compound, symmetry, system, method, volume [Å³ per atom], expt.
In2N6Sc3Y, P3m1, -, HSE, 12.2, -
Ag2NiO4Pt, P2/m, -3% uniaxial strain along [010], GGA-PBEsol, 12.5, -
CuSnTi, P6_3mc, -, HSE, 16.7, -
Ta3WCo2, Fmm2, -, r²SCAN, 14.9, -
FrLuMnSe3, Cmcm, -, r2SCAN+rVV10, 29.9, -
CoHf2Sn2, C2/m, -, r²SCAN, 19.6, -
CHfN3Ti3, P4/mmm, +3% uniaxial strain along [110], GGA-PBEsol, 10.2, -
ordered In0.5Ga0.5As, I-42d, -, r2SCAN+rVV10, 25.1, -
Al3Mg2, R-3m, -, r²SCAN, 18.4, -
MgNb2RuSe6, P6_3/mcm, -, r2SCAN+rVV10, 21.4, -
AlCuO2, I-42d, -, r²SCAN, 10.9, AlCuO2 (R-3m): volume = 10.04 Å³/atom (diffraction)
AlN, P4_2/mnm, -, GGA-PBEsol, 10.9, AlN (P63mc): volume = 10.43 Å³/atom (diffraction)
Fe3O24P6SbV2, R3, -, r2SCAN+U, 12.3, -
AsGeRu2Sr, I4mm, +1% biaxial strain in the (001) plane, HISS, 19.0, -
B2Fe2Ni, Cmmm, -, r²SCAN, 8.7, -
TeZn, P6_422, at 6 GPa, SevenNet-l3i5 (machine-learned potential), 24.2, TeZn (F-43m) at ambient pressure: volume = 28.22 Å³/atom (diffraction)
W3MoO12, I4mm, at 12 GPa, CHGNet 0.3.0 (machine-learned potential), 13.6, -
B2 ScIr, Pm-3m, -, LDA, 15.8, volume = 16.48 Å³/atom (diffraction)
C4TaTiV2, R3m, -, r2SCAN+SOC, 9.8, -
CGe2Sn3, I-4m2, -1% uniaxial strain along [001], HSE12s, 23.7, -
zinc-blende Si0.5Ge0.5, F-43m, -, LC-ωPBE, 20.4, -
Bi5La8Te, I-4, -, r2SCAN+rVV10, 33.6, -
Cl4FrK3, Cmmm, -, r2SCAN+SOC, 34.9, -
Mg3Ir2Cu, Cmmm, -, r²SCAN, 14.8, -